Calculated properties

Within HSE06@PBE, GeSi2N4 [R3m] (+2.4% uniaxial strain along [1-100]) is found to have a calculated band gap of 3.56 eV.
Within DFT (PBEsol), NiAs-type PtSn (P = 2 GPa) is found to have a calculated band gap of 0.00 eV. When PtSn (B8_1, P63/mmc) at ambient pressure is measured, the band gap is 0 eV (a metal, no gap).
Within DFT (PBE), rock salt AgCl [Fm-3m, No. 225] is found to have a calculated band gap of 0.92 eV. Experiment gives it a band gap of 3.2 eV (298 K).
Within r2SCAN meta-GGA, V2Si [Pnma, No. 62] is found to have a calculated band gap of 0.00 eV.
Li2CeI6 [P-31m] was studied in HSE06 hybrid DFT, where its calculated band gap equals 1.81 eV.
Within r2SCAN meta-GGA, LuGa3 [Pm-3m] is found to have a calculated band gap of 0.00 eV. Experimentally, it has a band gap of 0 eV (a metal, no gap).
In4P3Bi [P-43m] was studied in PBE0, where its calculated band gap equals 0.78 eV.
PdO2 [Fm-3m, No. 225] was studied in DFT-LDA, where its calculated band gap equals 0.00 eV.
NaLiS [P4/nmm, No. 129] was studied in HSE06 hybrid DFT, where its calculated band gap equals 4.26 eV.
A two-dimensional (2D) nanosheet of Sn2ZrPtS4Se4 was studied in PBE0@PBE, where its calculated band gap equals 1.81 eV.
Tl2Cu2SiSe4 [Ibam] was studied in HSE06 hybrid DFT, where its calculated band gap equals 1.12 eV.
AgCdScI6 [P312, No. 149] was studied in DD-r2SCANH with spin-orbit coupling, where its calculated band gap equals 2.17 eV.